formula & space group & theory & remark & result & experiment \\
\hline
tetragonal Pd5PtAs & P4/mmm & r²SCAN & - & convex hull distance ΔE_hull 19 meV/atom; energy of cohesion 4.37 eV/atom; electronic density of states at the Fermi level N(EF) 0.53 per eV per atom; Sommerfeld constant without mass enhancement 8.75 mJ/(mol K²); density 12.16 g cm⁻³; heat of formation with spin-orbit effects included -0.216 eV/atom & - \\
orthorhombic ZrTa3Co2 & Fmm2 & r²SCAN & - & convex hull distance ΔE_hull 64 meV/atom; energy of cohesion 6.64 eV/atom; electronic density of states at the Fermi level N(EF) 0.87 per eV per atom; Sommerfeld constant without mass enhancement 12.24 mJ/(mol K²); density 13.1 g cm⁻³; heat of formation with spin-orbit effects included -0.143 eV/atom & - \\
monoclinic Ca2Cu & C2/m & r²SCAN & - & convex hull distance ΔE_hull 29 meV/atom; energy of cohesion 2.74 eV/atom; electronic density of states at the Fermi level N(EF) 0.73 per eV per atom; Sommerfeld constant without mass enhancement 5.19 mJ/(mol K²); density 2.66 g cm⁻³ & - \\
orthorhombic RhGa3 & Cmcm & r²SCAN & - & convex hull distance ΔE_hull 0.0 meV/atom; energy of cohesion 3.94 eV/atom; electronic density of states at the Fermi level N(EF) 0.30 per eV per atom; Sommerfeld constant without mass enhancement 2.88 mJ/(mol K²); density 8.33 g cm⁻³ & - \\
LaAl6 & P4/nbm & r²SCAN & - & convex hull distance ΔE_hull 70 meV/atom; energy of cohesion 3.85 eV/atom; electronic density of states at the Fermi level N(EF) 0.17 per eV per atom; Sommerfeld constant without mass enhancement 2.73 mJ/(mol K²); density 3.47 g cm⁻³ & - \\
orthorhombic Mn3NiRh4 & Pmmm & r²SCAN & - & convex hull distance ΔE_hull 15 meV/atom; energy of cohesion 4.82 eV/atom; electronic density of states at the Fermi level N(EF) 0.89 per eV per atom; Sommerfeld constant without mass enhancement 16.80 mJ/(mol K²); density 9.95 g cm⁻³ & - \\
monoclinic Pd8Al2S & C2/m & r²SCAN & - & convex hull distance ΔE_hull 32 meV/atom; energy of cohesion 4.44 eV/atom; electronic density of states at the Fermi level N(EF) 0.38 per eV per atom; Sommerfeld constant without mass enhancement 9.7 mJ/(mol K²); density 9.55 g cm⁻³ & - \\
rhombohedral Ir3Se8 & R-3 & r²SCAN & - & convex hull distance ΔE_hull 0.0 meV/atom; energy of cohesion 4.14 eV/atom; electronic density of states at the Fermi level N(EF) 0.38 per eV per atom; Sommerfeld constant without mass enhancement 9.8 mJ/(mol K²); density 9.21 g cm⁻³; heat of formation with spin-orbit effects included -0.346 eV/atom & - \\
rhombohedral Li15Nb16O48 & R3 & r²SCAN & - & convex hull distance ΔE_hull 24 meV/atom; energy of cohesion 6.09 eV/atom; electronic density of states at the Fermi level N(EF) 0.21 per eV per atom; Sommerfeld constant without mass enhancement 38.7 mJ/(mol K²); density 4.62 g cm⁻³ & - \\
hexagonal Ta4GeC2N & P-6m2 & r²SCAN & - & convex hull distance ΔE_hull 96 meV/atom; energy of cohesion 7.66 eV/atom; electronic density of states at the Fermi level N(EF) 0.32 per eV per atom; Sommerfeld constant without mass enhancement 6.08 mJ/(mol K²); density 13.73 g cm⁻³; heat of formation with spin-orbit effects included -0.689 eV/atom & - \\
rhombohedral Ba2Pt6BSb & R-3m & r²SCAN & - & convex hull distance ΔE_hull 50 meV/atom; energy of cohesion 5.39 eV/atom; electronic density of states at the Fermi level N(EF) 0.43 per eV per atom; Sommerfeld constant without mass enhancement 10.0 mJ/(mol K²); density 12.8 g cm⁻³; heat of formation with spin-orbit effects included -0.654 eV/atom & - \\
tetragonal Mn4Zn5 & I4/mmm & r²SCAN & - & convex hull distance ΔE_hull 20 meV/atom; energy of cohesion 2.34 eV/atom; electronic density of states at the Fermi level N(EF) 0.40 per eV per atom; Sommerfeld constant without mass enhancement 8.37 mJ/(mol K²); density 7.16 g cm⁻³ & - \\
orthorhombic Zr5Ru6Al & Immm & r²SCAN & - & convex hull distance ΔE_hull 0.0 meV/atom; energy of cohesion 6.56 eV/atom; electronic density of states at the Fermi level N(EF) 0.21 per eV per atom; Sommerfeld constant without mass enhancement 6.0 mJ/(mol K²); density 9.03 g cm⁻³ & - \\
tetragonal TiPd5Ge & P4/mmm & r²SCAN & - & convex hull distance ΔE_hull 0.0 meV/atom; energy of cohesion 4.76 eV/atom; electronic density of states at the Fermi level N(EF) 0.30 per eV per atom; Sommerfeld constant without mass enhancement 4.97 mJ/(mol K²); density 10.05 g cm⁻³ & - \\
tetragonal Ba2Pd4Ga3Ge & P-4m2 & r²SCAN & - & convex hull distance ΔE_hull 62 meV/atom; energy of cohesion 3.98 eV/atom; electronic density of states at the Fermi level N(EF) 0.53 per eV per atom; Sommerfeld constant without mass enhancement 12.6 mJ/(mol K²); density 7.68 g cm⁻³ & - \\
trigonal ordered Sr0.5Ca0.5CuGa & P-3m1 & r²SCAN & - & convex hull distance ΔE_hull 62 meV/atom; energy of cohesion 3.20 eV/atom; electronic density of states at the Fermi level N(EF) 0.65 per eV per atom; Sommerfeld constant without mass enhancement 4.59 mJ/(mol K²); density 4.96 g cm⁻³ & - \\
La2MgInN & P4/mmm & r²SCAN & - & convex hull distance ΔE_hull 66 meV/atom; energy of cohesion 4.22 eV/atom; electronic density of states at the Fermi level N(EF) 0.25 per eV per atom; Sommerfeld constant without mass enhancement 3.00 mJ/(mol K²); density 5.95 g cm⁻³ & - \\
tetragonal LaIrPH & P4/nmm & r²SCAN & - & convex hull distance ΔE_hull 57 meV/atom; energy of cohesion 5.25 eV/atom; electronic density of states at the Fermi level N(EF) 0.20 per eV per atom; Sommerfeld constant without mass enhancement 1.88 mJ/(mol K²); density 9.17 g cm⁻³; heat of formation with spin-orbit effects included -1.042 eV/atom & - \\
La7Ni3 & P63mc & r²SCAN & - & convex hull distance ΔE_hull 0.0 meV/atom; energy of cohesion 4.35 eV/atom; electronic density of states at the Fermi level N(EF) 0.95 per eV per atom; Sommerfeld constant without mass enhancement 22.4 mJ/(mol K²); density 6.71 g cm⁻³ & Sommerfeld coefficient = 44 mJ/(mol K²) (hexagonal, single crystal) \\
orthorhombic V4SiTe4 & Pbam & r2SCAN+rVV10 & - & convex hull distance ΔE_hull 51 meV/atom; energy of cohesion 4.39 eV/atom; electronic density of states at the Fermi level N(EF) 0.31 per eV per atom; Sommerfeld constant without mass enhancement 6.48 mJ/(mol K²); density 5.91 g cm⁻³; heat of formation with spin-orbit effects included -0.541 eV/atom & - \\
tetragonal Hf4WZn3 & P4/mmm & r²SCAN & - & convex hull distance ΔE_hull 45 meV/atom; energy of cohesion 4.91 eV/atom; electronic density of states at the Fermi level N(EF) 0.45 per eV per atom; Sommerfeld constant without mass enhancement 8.40 mJ/(mol K²); density 12.61 g cm⁻³; heat of formation with spin-orbit effects included -0.174 eV/atom & - \\
monoclinic Ag2Al & Cm & r²SCAN & - & convex hull distance ΔE_hull 13 meV/atom; energy of cohesion 3.15 eV/atom; electronic density of states at the Fermi level N(EF) 0.25 per eV per atom; Sommerfeld constant without mass enhancement 1.77 mJ/(mol K²); density 8.10 g cm⁻³ & Ag2Al (Mg type (hP2), P63/mmc): density = 8.12 g/cm³ \\
tetragonal SrCo4Zn8 & I4/mmm & r²SCAN & - & convex hull distance ΔE_hull 79 meV/atom; energy of cohesion 2.58 eV/atom; electronic density of states at the Fermi level N(EF) 0.32 per eV per atom; Sommerfeld constant without mass enhancement 9.9 mJ/(mol K²); density 7.43 g cm⁻³ & - \\
orthorhombic cerium metal (Ce) & Cmcm & r²SCAN & - & convex hull distance ΔE_hull 26 meV/atom; energy of cohesion 3.95 eV/atom; electronic density of states at the Fermi level N(EF) 2.09 per eV per atom; Sommerfeld constant without mass enhancement 4.92 mJ/(mol K²); density 9.17 g cm⁻³ & Ce (Fm-3m): cohesive energy = 4.32 eV per atom (0 K), Sommerfeld coefficient = 12.8 mJ/(mol K²); Ce (phase not stated): density = 6.67 g/cm³ (293 K, one allotrope, not named) \\
orthorhombic Sc3Rh3Ga8 & Immm & r²SCAN & - & convex hull distance ΔE_hull 81 meV/atom; energy of cohesion 4.34 eV/atom; electronic density of states at the Fermi level N(EF) 0.49 per eV per atom; Sommerfeld constant without mass enhancement 16.1 mJ/(mol K²); density 7.12 g cm⁻³ & - \\
tetragonal Y2Ni3PdP4 & P-4m2 & r²SCAN & - & convex hull distance ΔE_hull 45 meV/atom; energy of cohesion 5.02 eV/atom; electronic density of states at the Fermi level N(EF) 0.32 per eV per atom; Sommerfeld constant without mass enhancement 7.6 mJ/(mol K²); density 6.54 g cm⁻³ & - \\
PrOs2 & P63/mmc & r²SCAN & 4f levels left out & convex hull distance ΔE_hull 9 meV/atom; electronic density of states at the Fermi level N(EF) 0.97 per eV per atom; Sommerfeld constant without mass enhancement 6.87 mJ/(mol K²); density 15.21 g cm⁻³; heat of formation with spin-orbit effects included -0.112 eV/atom & - \\
trigonal LiMgPd2In2 & P-3m1 & r²SCAN & - & convex hull distance ΔE_hull 0.0 meV/atom; energy of cohesion 3.32 eV/atom; electronic density of states at the Fermi level N(EF) 0.25 per eV per atom; Sommerfeld constant without mass enhancement 3.48 mJ/(mol K²); density 7.70 g cm⁻³ & - \\
trigonal Mn2Rh3Sb & P-3m1 & r²SCAN & - & convex hull distance ΔE_hull 3 meV/atom; energy of cohesion 4.75 eV/atom; electronic density of states at the Fermi level N(EF) 0.24 per eV per atom; Sommerfeld constant without mass enhancement 3.30 mJ/(mol K²); density 9.98 g cm⁻³; heat of formation with spin-orbit effects included -0.520 eV/atom & - \\
tetragonal Y2MgAg2 & P4/mbm & r²SCAN & - & convex hull distance ΔE_hull 15 meV/atom; energy of cohesion 3.42 eV/atom; electronic density of states at the Fermi level N(EF) 1.08 per eV per atom; Sommerfeld constant without mass enhancement 12.75 mJ/(mol K²); density 5.70 g cm⁻³ & - \\
hexagonal Y4SnC2S & P-6m2 & r²SCAN & - & convex hull distance ΔE_hull 54 meV/atom; energy of cohesion 5.83 eV/atom; electronic density of states at the Fermi level N(EF) 0.16 per eV per atom; Sommerfeld constant without mass enhancement 3.04 mJ/(mol K²); density 5.26 g cm⁻³; heat of formation with spin-orbit effects included -1.088 eV/atom & - \\
monoclinic CsHg2Np3Cl12 & C2/m & r2SCAN+U & - & convex hull distance ΔE_hull 190 meV/atom; electronic density of states at the Fermi level N(EF) 0.11 per eV per atom; Sommerfeld constant without mass enhancement 4.9 mJ/(mol K²); density 4.48 g cm⁻³; density of states at the Fermi level with spin-orbit coupling 0.17 per eV per atom & - \\